Calculated properties

* Sc2ZnAl3 (R-3m): DFT (r2SCAN) energy above hull 2 meV/atom, cohesive energy 3.89 eV/atom, states at Fermi level 0.60 per eV per atom, unenhanced Sommerfeld coefficient 8.46 mJ/(mol K²), density 3.72 g/cm³
* Ti4WBi2 (I4/mcm, tetragonal): r2SCAN+DMFT at 600 K with a fixed double counting magnetic ions' share of the states at the poorer edge of the gap by DMFT, taken as 0 if there is no gap or a wide band sets it 0.00 %, electronic heat capacity coefficient by DMFT 8.4 mJ/(mol K²)
* EuGdAlO4 (I4mm, tetragonal): DFT (r2SCAN) energy above hull 6 meV/atom, cohesive energy 6.44 eV/atom, states at Fermi level 0.08 per eV per atom, unenhanced Sommerfeld coefficient 1.26 mJ/(mol K²), density 7.97 g/cm³
* CaMgRh2Si2 (P-3m1, trigonal): PBEsol+DMFT electronic heat capacity coefficient γ 8.478 mJ/(mol K²)
* Sc6NiSn2 (P-62m): DFT (r2SCAN) energy above hull 15 meV/atom, cohesive energy 4.48 eV/atom, states at Fermi level 0.66 per eV per atom, unenhanced Sommerfeld coefficient 14.04 mJ/(mol K²), density 4.74 g/cm³, formation energy with spin-orbit coupling -0.552 eV/atom
* ScZrPdCu (F-43m): DFT (r2SCAN) energy above hull 85 meV/atom, cohesive energy 4.88 eV/atom, states at Fermi level 0.82 per eV per atom, unenhanced Sommerfeld coefficient 7.76 mJ/(mol K²), density 7.15 g/cm³
* TiFeIn5 (P4/mmm, tetragonal): DFT (r2SCAN) energy above hull 130 meV/atom, cohesive energy 3.04 eV/atom, states at Fermi level 0.49 per eV per atom, unenhanced Sommerfeld coefficient 7.98 mJ/(mol K²), density 7.74 g/cm³
* Cr3GaC2 (P63/mmc, hexagonal), ε_[11-20] = +1%, uniaxial: PBEsol+DMFT electronic heat capacity coefficient γ 22.692 mJ/(mol K²)
* V2S3 (P-1): DFT (r2SCAN) energy above hull 18 meV/atom, cohesive energy 4.86 eV/atom, states at Fermi level 0.26 per eV per atom, unenhanced Sommerfeld coefficient 3.10 mJ/(mol K²), density 3.82 g/cm³; vs experiment: V2S3 (phase not stated): density = 4.7 g/cm³ (specific gravity)
* CoAs (P63/mmc, hexagonal): DFT (r2SCAN) energy above hull 43 meV/atom, cohesive energy 3.96 eV/atom, states at Fermi level 0.49 per eV per atom, unenhanced Sommerfeld coefficient 2.32 mJ/(mol K²), density 8.21 g/cm³; vs experiment: CoAs (Pnma): Sommerfeld coefficient = 6.84 mJ/(mol K²) (from 4.5 to 7 K, from the heat capacity, on a single crystal), density = 8.22 g/cm³ (300 K)
* CsMnUTe3 (Cmcm, orthorhombic): r2SCAN+rVV10 energy above hull 0.0 meV/atom, cohesive energy 4.03 eV/atom, states at Fermi level 0.25 per eV per atom, unenhanced Sommerfeld coefficient 3.48 mJ/(mol K²), density 6.05 g/cm³, formation energy with spin-orbit coupling -1.047 eV/atom
* Y4InC2Bi (P-6m2, hexagonal): DFT (r2SCAN) energy above hull 96 meV/atom, cohesive energy 5.19 eV/atom, states at Fermi level 0.25 per eV per atom, unenhanced Sommerfeld coefficient 4.72 mJ/(mol K²), density 6.38 g/cm³, formation energy with spin-orbit coupling -0.635 eV/atom
* CoNi9Rh2 (P4/mmm, tetragonal): DFT (r2SCAN) energy above hull 18 meV/atom, cohesive energy 4.78 eV/atom, states at Fermi level 1.01 per eV per atom, unenhanced Sommerfeld coefficient 28.7 mJ/(mol K²), density 9.76 g/cm³
* Nb4Mo3Mn (P4/mmm, tetragonal): DFT (r2SCAN) energy above hull 37 meV/atom, cohesive energy 5.80 eV/atom, states at Fermi level 0.61 per eV per atom, unenhanced Sommerfeld coefficient 11.52 mJ/(mol K²), density 9.04 g/cm³
* Zr4Ti3 (P-6, hexagonal), double counting: fixed, bands: pbesol, kelvin: 600: PBEsol+DMFT at 600 K with a fixed double counting magnetic ions' share of the states at the poorer edge of the gap by DMFT, taken as 0 if there is no gap or a wide band sets it 0.00 %, electronic heat capacity coefficient by DMFT 21.28 mJ/(mol K²)
* SrCa3Ni (Pm-3m, cubic): DFT (r2SCAN) energy above hull 46 meV/atom, cohesive energy 2.55 eV/atom, states at Fermi level 0.51 per eV per atom, unenhanced Sommerfeld coefficient 6.05 mJ/(mol K²), density 2.44 g/cm³
* Mg2Ge2P3N (C2): DFT (r2SCAN) mean linear thermal expansion coefficient at 300 K 4.389 10⁻⁶/K, mean Grüneisen parameter at 300 K 0.609, heat capacity at constant pressure at 300 K 166.64 J/(mol K), entropy at 298.15 K 182.08 J/(mol K)
* Co3N (P6322, hexagonal): PBEsol+DMFT electronic heat capacity coefficient γ 41.88 mJ/(mol K²)
* Rh6PtCu (C2/m): DFT (r2SCAN) energy above hull 54 meV/atom, cohesive energy 5.27 eV/atom, states at Fermi level 1.17 per eV per atom, unenhanced Sommerfeld coefficient 22.16 mJ/(mol K²), density 13.28 g/cm³, formation energy with spin-orbit coupling 0.004 eV/atom
* TaNbCo4 (F-43m, cubic), (1,1) superlattice: PBEsol+DMFT electronic heat capacity coefficient γ 32.556 mJ/(mol K²)
* LaY2P3 (P-3m1, trigonal): DFT (r2SCAN) energy above hull 16 meV/atom, cohesive energy 5.56 eV/atom, states at Fermi level 0.06 per eV per atom, unenhanced Sommerfeld coefficient 0.84 mJ/(mol K²), density 4.62 g/cm³
* amorphous Sb29Ge9Te62: r2SCAN+rVV10 (remark: a learned potential made the glass) vibrational entropy at 300 K 6.00 k_B per atom, zero-point energy 17.5 meV/atom
* amorphous Ge23Sb11Ag10Te56: r2SCAN+rVV10 (remark: a learned potential made the glass) vibrational entropy at 300 K 5.82 k_B per atom, zero-point energy 18.7 meV/atom
* PrNiSi (P4/nmm, tetragonal): PBEsol+DMFT electronic heat capacity coefficient γ 7.101 mJ/(mol K²)